formula, space group, case, experiment, functional, remark, result
tungsten ditelluride, Pnma, -, "WTe2 (Pmn21): formation enthalpy = -38 kJ/mol (single crystal, 298.15 K, fluorine combustion calorimetry)", DFT-r2SCAN, -, E_form -0.12 eV atom⁻¹
La2Ni7, R-3m, (0001) plane strained biaxially by +2%, -, DFT-PBE, -, electronic density of states near the Fermi level (within about 0.4 eV) 0.966 states/eV per atom
PbCuO2, Imma, -, -, a study of an altermagnet's splitting in HSE06 (with r²SCAN's k-mesh correction), from a coarse k-mesh, mean AM spin splitting at the HSE06 level 0.045 eV
RbBi2F7, C2/m, -, -, DFT-r2SCAN, -, calculated density 5.98 g cm⁻³; E_hull (compound itself excluded from the hull) 38 meV atom⁻¹; cohesive energy per atom 3.83 eV atom⁻¹
YAlGeO5, Pbam, -, -, DD-RSH-CAM with spin-orbit coupling, -, theoretical Eg^dir − Eg (DD-RSH-CAM) 0.00 eV
Na4O(O2), P2/m, -, -, r²SCAN+rVV10, -, magnetization M 0.00 μB per atom
Li2MgPt, F-43m, -, -, DFT-r2SCAN, -, spectrally averaged (700–1350 nm) volume-normalised absorption of a small nanosphere in water 3.4 μm² per μm³; spectrally averaged (400–700 nm) volume-normalised absorption of a small nanosphere in water 25.5 μm² per μm³
TaWGe2Si2, C2/m, "(100) surface, t_film = 8.2 Å", -, DFT-r2SCAN, doubtful: it includes the strain energy of another functional's geometry, surface energy per unit area 1.78 J/m²
zinc oxide, -, at p = 5 GPa, "ZnO (P63mc) at ambient pressure: volume = 11.90 Å³/atom (293 K, diffraction)", DFT-PBEsol, -, atomic volume 11.5 Å3/atom
Li2SeCl6, P-31m, -, -, r²SCAN+rVV10, -, theoretical direct gap Eg^dir 2.70 eV
niobium disulfide, -, "neutral sulfur monovacancy (VS) in a sheet, calculated in a cell of 36 atoms", -, r²SCAN+SOC, -, electronic density of states near the Fermi level (within about 0.4 eV) 0.505 states/eV per atom
MgZn2O3, I-4m2, "[001] axis strained by +4.5%, remaining dimensions unchanged", -, PET-MAD-S 1.6 (machine-learned potential), -, total energy per atom referenced to zero strain 11.76 meV atom⁻¹; uniaxial normal stress (compression negative) 7.003 GPa